Calculated properties

We ran r2SCAN on BaRh4Se8 [C2/m] and found that its formation energy is -0.81 eV/atom. We ran vdW-DF-cx on CoI3 [R-3] and found that its lowest q = 0 optical phonon frequency ν_opt (minus sign if imaginary) is 64.63 1/cm. We ran r2SCAN on Ba₂La₃Si₃O₁₂F [P6₃/m] and found that its vibrational Helmholtz free energy at 50 K is 70 meV per atom, its vibrational Helmholtz free energy at 100 K is 67 meV per atom, its vibrational Helmholtz free energy at 200 K is 56 meV per atom, its vibrational Helmholtz free energy at 298 K is 37 meV per atom, its vibrational Helmholtz free energy at 600 K is -55 meV per atom and its vibrational Helmholtz free energy at 1000 K is -233 meV per atom. When SrMg3Pd [P21/m] is calculated with r2SCAN, the reflectance at 450 nm is 65 %, the reflectance at 550 nm is 73 %, the reflectance at 633 nm is 78 % and the reflectance at 650 nm is 78 %. We ran r2SCAN on Zr₂Bi [C2/m] and found that its reflectance at 450 nm is 53 %, its reflectance at 550 nm is 51 %, its reflectance at 633 nm is 52 % and its reflectance at 650 nm is 53 %. We ran r2SCAN on VMoPt4 [Pmmm] and found that its net magnetization is 0.00 Bohr magnetons per atom. We ran r²SCAN+rVV10 on Ag₂GaGeTe₄ [I4̄] (remark: metallic, and in good metals electrons carry most of the heat) and found that its Pugh ratio (K/G) is 6.25, its longitudinal elastic wave velocity (v_l) is 3.09 km/s, its shear sound velocity is 1.12 km/s, its average sound speed v_avg is 1.28 km/s, its Debye characteristic temperature is 121 K and its minimum lattice thermal conductivity κ_min is 0.30 W/m·K. When antisite O on the N site in Si₄₀N₄₀O₂₀ glass (site-averaged, electron reservoir at the VBM and atomic reservoirs of O₂ and N₂ molecules) is calculated with HSE06 (remark: this method failed its lab check in oxides; a learned potential made the glass; a lower structure may be missing; the carrier often lies away from the defect), the defect formation energy (q = -1) is 1.37 eV. When Cu₅Co₃Ni₆ [Cm] is calculated with r2SCAN, the theoretical bandgap is 0.00 eV. When LaIrAl₄ [Cmcm] is calculated with r2SCAN, the ħω_p is 4.32 eV, the root-mean-square Fermi velocity is 6.47 ×10⁵ m/s, the ρλ is 18.1 ×10⁻¹⁶ Ω m², the min. plasma freq. is 2.47 eV, the largest principal plasma frequency is 5.43 eV and the electrical resistivity times electron mean free path (ρ·λ) for transport along the best axis is 11.2 ×10⁻¹⁶ Ω m². When the (101̄4) face of ilmenite-type calcium stannate (outermost layer O, subsurface 2 O, from the bulk band edges) is calculated with r2SCAN, the VBM depth below vacuum is 7.10 eV. In the lab, CaSnO3 (Pnma) shows a surface ionisation energy of 8.207 eV (film, 17 nm, in situ UPS). We ran r2SCAN on Sn solute in Al at 600 K and found that its free energy of grain boundary segregation is -0.684 eV, its segregation energy at the most favourable site is -0.892 eV and its volume change per solute atom is 11.109 Å³. We ran r2SCAN on La3AgN3 [P4/mmm] and found that its number of electrons in occupied 4d states per Ag atom is 9.5, its occupied Ag 4d band centre relative to E_F is -5.80 eV, its number of electrons in occupied 5d states per La atom is 1.6, its occupied La 5d band centre relative to E_F is -2.66 eV, its number of electrons in occupied 4f states per La atom is 0.2 and its occupied La 4f band centre relative to E_F is -2.39 eV. We ran r2SCAN on Nd₂MgNi₂ [P4/mbm] and found that its CIELAB lightness L* is 82, its redness (a*) is 0.00, its b* value is 0.00 and its colour coordinate C* (CIELAB) is 0.00. We ran r²SCAN+U+rVV10 shifted to the HSE06 gap on Mn3PtO8 [R-3m] and found that its long-wavelength index of refraction is 2.54, its high-frequency dielectric constant is 6.46, its n at 589 nm is 2.73, its double refraction at long wavelengths is 0.563, its optical birefringence at 589 nm is 0.654 and its E_onset (direct absorption, α = 1/μm) is 2.62 eV. When the (100) face of ZnMnSi₂O₆ [C2/c] (outermost layer O, subsurface O, Si, half a layer of O and ZnMn, from the bulk band edges) is calculated with r²SCAN+U, the surface electron affinity is 4.26 eV.